MgSO4·H2O [C2/c], N on O's site, site 8f at 0.2 0.48 0.85 by r²SCAN with HSE06 band edges (remark: further charges may be stable) -> transition level above valence band (0/-1) 2.58 eV, transition level below conduction band (0/-1) 5.09 eV
Ir₂InS₄ [Fd3̄m] by r²SCAN+rVV10 -> volume 19.8 Å³ per atom
amorphous In₃₀.₈Hf₇.₇O₆₁.₅ by r²SCAN+rVV10 (remark: a learned potential made the glass) -> electronic dielectric constant 4.39, static dielectric constant 17.2
C₁₈H₁₀O₄ [P1̄] by r²SCAN+rVV10 -> energy above hull 237 meV/atom, cohesive energy 5.61 eV/atom, density 1.56 g/cm³
amorphous In85Mg15 oxide by r²SCAN+rVV10 (remark: a learned potential made the glass; this method failed its lab check; its conductivities tend to be low) -> Allen-Feldman thermal conductivity (600 K) 0.867 W/(m K)
C₁₆H₁₁Cl₄CsO₆ [P1̄] by r²SCAN+rVV10 -> elastic constant (C24) -2.6 GPa, elastic constant (C25) 3.4 GPa, elastic constant (C26) 0.9 GPa, elastic constant (C34) -3.6 GPa, elastic constant (C35) 1.1 GPa, elastic constant (C36) -2.3 GPa
GaSrAs [Pnma], absolute temperature 600 K by r²SCAN+rVV10 (remark: metallic, and in good metals electrons carry most of the heat; the lattice part leaves out scattering by electrons, so may be too high) -> lattice thermal conductivity within one 100 nm grain (a) 1.2 W/(m K), lattice thermal conductivity within one 100 nm grain (b) 1.8 W/(m K), lattice thermal conductivity within one 100 nm grain (c) 0.98 W/(m K)
Ag₅Br₄F₂ [C2/m] by r²SCAN+rVV10 -> interband ε2 (3 eV) 0.95, interband ε2 (5 eV) 2.9
Al₁₀Ru₂Hf [Cmcm] by DFT (r2SCAN) -> formation energy -0.48 eV per atom
Y5Mg4Hf [P4/mmm] by DFT (r2SCAN) -> nearest neighbours (Y–Mg) 3.27 Å, nearest neighbours (Y–Hf) 3.33 Å
ordered MgTe₀.₅Se₀.₅ [I4̄2d] by r²SCAN+rVV10 -> mean on site force constant (Mg) 89 N/m, mean on site force constant (Te) 99 N/m, mean on site force constant (Se) 107 N/m
ZnAs [Pbca] by HSEsol -> volume 19.0 Å³ per atom [experimental value: volume 19.49 Å³/atom (300 K, diffraction)]
Ga₄Au₃CuLa₂ [P4̄m2] by DFT (r2SCAN) -> permittivity at 633 nm (ε1) -5.0, permittivity at 633 nm (ε2) 18
MoHfS₃Te [P3m1] by r²SCAN+rVV10 -> lowest optical phonon at the zone centre (negative if imaginary) 23.23 cm⁻¹
Ga₂Au₃Pd [C2/m] by DFT (r2SCAN) -> mean interband ε2 from 800 to 2500 nm 51
Ag2ZnGeS4 [Pmn21], electrons by HSE06 with spin–orbit coupling -> highest power factor over relaxation time (300 K) 1.8 ×10¹⁰ W/(m K² s), highest power factor over relaxation time (600 K) 4.9 ×10¹⁰ W/(m K² s), highest power factor over relaxation time (900 K) 8.8 ×10¹⁰ W/(m K² s)
CdCu₂GeSeS₃ [Cm] by DFT (r2SCAN) -> vibrational free energy (50 K) 34 meV/atom, vibrational free energy (100 K) 29 meV/atom, vibrational free energy (200 K) 9 meV/atom, vibrational free energy (298 K) -21 meV/atom, vibrational free energy (600 K) -155 meV/atom, vibrational free energy (1000 K) -392 meV/atom
Bi₂La₄S₉ [Pnma], lanthanum interstitial (Laᵢ) by hybrid DFT (HSE06) (remark: further charges may be stable) -> transition level above valence band (+3/+2) 1.56 eV, transition level below conduction band (+3/+2) 0.15 eV, transition level above valence band (+2/+1) 1.64 eV, transition level below conduction band (+2/+1) 0.07 eV, transition level above valence band (+1/0) 1.69 eV, transition level below conduction band (+1/0) 0.02 eV
Hg₃AuSr₄ [Pmm2] by hybrid DFT (HSE06) -> computed band gap 0.00 eV
La₄Ba₃S₉ [R3] by DFT-PBEsol -> static dielectric constant 15.0
RuTl₂Cl₆ [I4/mmm] by r²SCAN+rVV10 -> hole mass (in the ab plane) 4.2 m_e, hole mass (along c) 17 m_e
Mg5Pd [Pmma] by DFT (r2SCAN) -> field gradient Vzz (Pd) -1.06 ×10²¹ V/m², field gradient's asymmetry (Pd) 0.95, quadrupole coupling size (Pd) 16.9 MHz, highest NQR line (Pd) 4.52 MHz
C₁₀H₁₀Cl₂N₂O₂ [P2₁] by hybrid DFT (HSE06) -> computed band gap 3.13 eV
InPd₂Zr₃ [P4/mmm], neutral palladium on the indium site (PdIn), 24-atom simulation cell, with respect to the elemental phases by DFT-PBEsol -> formation energy -0.02 eV
K2TeO4 [Pnma] by DFT (r2SCAN) -> density 3.30 g/cm³, cohesive energy 3.70 eV/atom
orthorhombic perchloroethane by r²SCAN+rVV10 -> mean electron effective mass 2.40 electron masses
Ag₂Si [R3̄m] by MACE-MPA-0 (machine-learned potential) -> bulk modulus 82 GPa
(102̄)-oriented SrBON surface [P2₁/c], terminated by O over B by DFT (r2SCAN) -> outer atoms move out from slab middle (O) -0.34 Å
VLiCs₂S₄ [Fddd], absolute temperature 300 K by r²SCAN+rVV10 -> lattice thermal conductivity within one 100 nm grain (a) 0.82 W/(m K), lattice thermal conductivity within one 100 nm grain (b) 0.34 W/(m K), lattice thermal conductivity within one 100 nm grain (c) 0.34 W/(m K)
FeBiCaO₅ [P2₁/c] by r²SCAN+U -> formation energy -1.78 eV per atom
Al₅InAs₆ [C222] by PET-OMat-S+D3(BJ) (machine-learned potential) -> formation energy -0.36 eV per atom
CuTmGe [P6₃/mmc] by hybrid DFT (HSE06) -> undoped Seebeck coefficient with scattering by density of states (300 K) 12 μV/K, undoped Seebeck coefficient with scattering by density of states (600 K) 20 μV/K, undoped Seebeck coefficient with scattering by density of states (900 K) 25 μV/K